Calculated properties

We ran HSE06 on TbCsSiS4 (space group P2_12_12_1, no. 19) (remark: 4f levels left out) and found that its theoretical min. direct gap is 3.92 eV. When RbSnClF2 (space group Cm) is calculated with HSE06, the theoretical min. direct gap is 4.75 eV, the theoretical energy gap including spin-orbit interaction is 4.46 eV and the theoretical lowest direct energy gap with spin–orbit effects is 4.68 eV. We ran HSE06 on Cd2BrCl3 (space group Pm, no. 6) and found that its theoretical min. direct gap is 4.39 eV and its theoretical energy gap including spin-orbit interaction is 4.30 eV. We ran HSE06 on C14H16N2O3 (space group P-1) and found that its theoretical min. direct gap is 3.40 eV and its theoretical energy gap including spin-orbit interaction is 3.38 eV. When K3ErS3O12 (space group Pc, no. 7) is calculated with r²SCAN (remark: 4f levels left out), the theoretical min. direct gap is 6.14 eV. When CuAlBr4 (P-42c) is measured, the optical gap is 4.39 eV (powder, diffuse reflectance onset). We ran HSE06 on copper(I) tetrabromoaluminate (CuAlBr4) (space group P-42c, no. 112) and found that its theoretical min. direct gap is 4.12 eV and its theoretical energy gap including spin-orbit interaction is 3.98 eV. We ran HSE06 on the potassium plutonium tin selenide K3Pu3SnSe8 (space group R-3m, no. 166) and found that its theoretical min. direct gap is 0.10 eV. We ran HSE06 on C10H22Cl4N2Pd (space group P21/c) and found that its theoretical min. direct gap is 3.63 eV and its theoretical energy gap including spin-orbit interaction is 3.50 eV.